With r2SCAN+D4, we obtain for monoclinic In2AlGaAs2Sb2 (Pm, monoclinic) an enthalpy of formation of -0.30 eV per atom. Calculations on orthorhombic Y3GaSn2 (Pnma, orthorhombic) with DFT-r2SCAN yield a mean Bader basin volume V_Bader of Y of 18.7 Å3, a mean Bader basin volume V_Bader of Ga of 25.6 Å3 and a mean Bader basin volume V_Bader of Sn of 38.6 Å3. Calculations on monoclinic Ba5Sn4 (C2/m, monoclinic) with DFT-r2SCAN yield a C44 of 26.4 GPa, a C55 of 16.0 GPa, a C66 of 18.6 GPa, a C15 of -3.8 GPa, a C25 of 0.1 GPa and a C35 of -9.3 GPa. Calculations on tetragonal Ba2SrSn2 (P4/mbm, tetragonal) with DFT-r2SCAN yield an electron population outside the atomic regions per formula unit of 0.15. Calculations on trigonal Mn5Al (P-3m1, trigonal) with DFT-r2SCAN yield an enthalpy of formation of -0.12 eV per atom. With DFT-r2SCAN, we obtain for ZrTiC (C2/m) a volumetric mass density of 5.49 g/cc, an energy above the lowest-energy combination of other phases of 49 meV atom⁻¹, a cohesive energy of the solid of 6.70 eV per atom and a density of states at the Fermi level of 0.64 per eV per atom. With r2SCAN+rVV10, we obtain for monoclinic Cu2Al2Te3S (C2, monoclinic) (at 600 kelvin) a lattice heat conductivity of 3.4 W m⁻¹ K⁻¹, a κL (isotopically pure) of 3.4 W m⁻¹ K⁻¹, a lattice thermal conductivity κL for 100 nm grains of 1.9 W m⁻¹ K⁻¹, a lattice thermal diffusivity (D_lat) of 2.1 mm²/s, a constant-volume volumetric heat capacity ρc_v of 1.65 MJ/(m³ K) and a heat-capacity-weighted anharmonic linewidth (% of frequency) of 4.8. With DFT-HSE06, we obtain for the H interstitial in tetragonal Cu4CdZnSn2S8 (P-42m, tetragonal) (remark: further charges may be stable) an ε(+1/-1) − Ev of 1.09 eV and an Ec − ε(+1/-1) of 0.04 eV. With DFT-HSE06, we obtain for monoclinic KV2Br3Cl3 (Cm, monoclinic) a computed E_gap of 0.00 eV. With DFT-HSE06, we obtain for the Ga–vacancy complex (Ga_Zn–V_In) in monoclinic InGaZnO4 (P2/m, monoclinic) (ordered arrangement of the alloy atoms) (remark: Ga_Zn–v_In can rearrange into a lower defect) a binding energy for EF at midgap (isolated defects minus complex) of 0.96 eV and a binding energy for EF at the CBM (isolated defects minus complex) of 0.96 eV. With DFT (LDA), we obtain for monoclinic SnSbSe2 (P21/m, monoclinic) a N(E) within ~0.2 eV of EF of 0.172 states/eV per atom. With DFT-HSE06, we obtain for a Si antisite on the Te site in monoclinic Cu2SiTe3 (Cc, monoclinic) (on the 4a site, fractional coordinates 0.38, 0.08, 0.13) (remark: further charges may be stable) an ε(0/-1) − Ev of 0.03 eV, an Ec − ε(0/-1) of 0.84 eV, an ε(-1/-2) − Ev of 0.11 eV and an Ec − ε(-1/-2) of 0.76 eV. With r2SCAN+rVV10, we obtain for orthorhombic MoO3(100) covered by hexagonal MoS2(0001) an interfacial work of separation of 0.230 J m-2, a closest atomic contact across the interface of 3.13 Å and an interfacial dipole of -1.02 eV. With DFT-PBEsol, we obtain for monoclinic Ba2GeSe4 (P21/m, monoclinic) ((100) plane strained biaxially by +1%) an atomic volume of 30.1 Å³/atom. When unstrained Ba2GeSe4 (P21/m) is measured, the volume is 30.72 Å³/atom (diffraction). Calculations on CsGdCdSe3 (Cmcm) with vdW-DF-cx (remark: in its own antiferromagnetic order) yield a net magnetic moment μ of 0.00 μ_B/atom. Calculations on triclinic La2GdAuO6 (P-1, triclinic) with DFT-r2SCAN yield an energy above the hull (EAH) of 20 meV atom⁻¹, a cohesive energy of the solid of 6.13 eV per atom, a volumetric mass density of 7.85 g/cc and a formation energy with SOC of -2.903 eV per atom.